DFT results

When Mg2Ba2Sb3 [C2/m] (+1% uniaxial strain along [001], other dimensions held) is calculated with LDA, the computed smallest direct gap is 0.311 eV.
We ran HSE06 on Cs2TeAt6 [I4/m] (on the lattice of Rb2TeAt6) and found that its computed smallest direct gap is 1.748 eV.
We ran evGW0@r²SCAN on Cs2BaPb2Te4 [C2/m] (+2.4% shear strain between [001] and [010]) and found that its computed smallest direct gap is 1.632 eV.
When the TiCdNa2O4(1 0 0) surface [I-4] (5.1 Å film) is calculated with HSE06, the computed smallest direct gap is 3.857 eV.
We ran HSE12 on ordered Sr0.5Ba0.5F2 [R-3m] and found that its computed smallest direct gap is 9.363 eV.
We ran rVV10 on a sheet of ZnTeMoO6 [P21212] (1 layer) and found that its computed smallest direct gap is 3.045 eV.
When InGaSe2I2 [Cm] (+0.75% biaxial strain in the (010) plane) is calculated with LDA, the computed smallest direct gap is 0.959 eV.
We ran DD-PBE0 on Na2CsAsSe4 [I-42m] and found that its computed smallest direct gap is 2.688 eV.
When C2H8N2 [P21/c] is calculated with r²SCAN+D3(BJ), the computed smallest direct gap is 4.832 eV.
When NaKRbSb [P-6m2] is calculated with revTPSS, the computed smallest direct gap is 0.478 eV.
We ran HISS on a sheet of ZnPbSeTe (two layers, turned 180°, Se over a hollow) and found that its computed smallest direct gap is 1.895 eV.
When CdO [I4/mcm] is calculated with HSE06, the computed smallest direct gap is 1.901 eV. Measurements on CdO (Fm-3m) find a smallest direct gap of 2.3 eV (approximate).
When GeSe2 [I-42d] (-1% biaxial strain in the (110) plane) is calculated with HISS, the computed smallest direct gap is 3.217 eV. When unstrained GeSe2 (P21/c) is measured, the band gap is 2.5 eV (crystalline).
When Cu2O (copper(I) oxide) [Pn-3m] (+3% biaxial strain in the (111) plane) is calculated with GLLB-SC, the computed smallest direct gap is 0.996 eV. When unstrained Cu2O (cuprite, Pn-3m) is measured, the band gap is 2.0 eV.
When Sn2PtS3Se3 [P3m1] (-0.5% uniaxial strain along [1-100]) is calculated with r²SCAN+D3(BJ), the computed smallest direct gap is 1.444 eV.
We ran r²SCAN on α-PbF2 [Pnma] and found that its computed smallest direct gap is 5.013 eV. In experiments on PbF2 (Fm-3m), the band gap is 5.84 eV (298 K, reflectance).
When ordered Sc0.5Al0.5N [I4_1/amd] (at 8 GPa) is calculated with RS-DDH, the computed smallest direct gap is 2.013 eV.
We ran HSE06 on AgRbSe [P4/nmm] and found that its computed smallest direct gap is 1.414 eV.
We ran B3PW91 on Ca2NaSbO [P4/mmm] (on the lattice of NaCa2AsO) and found that its computed smallest direct gap is 1.584 eV.
When TiSnS4 [I-4] is calculated with B3PW91, the computed smallest direct gap is 2.596 eV.
When GaZnAgS3 [Cm] (+1% biaxial strain in the (001) plane) is calculated with r²SCANh, the computed smallest direct gap is 1.861 eV.
We ran HSE06 on Na2BePbP2 [P3m1] and found that its computed smallest direct gap is 1.182 eV.
We ran HISS on InSbS3 [Cmc2_1] and found that its computed smallest direct gap is 1.925 eV.
We ran r²SCAN on HfS (hafnium monosulfide) [I4_1md] (on the lattice of TiS) (remark: doubtful: the gap is so narrow that the bands may be crossed or inverted) and found that its computed smallest direct gap is 0.082 eV.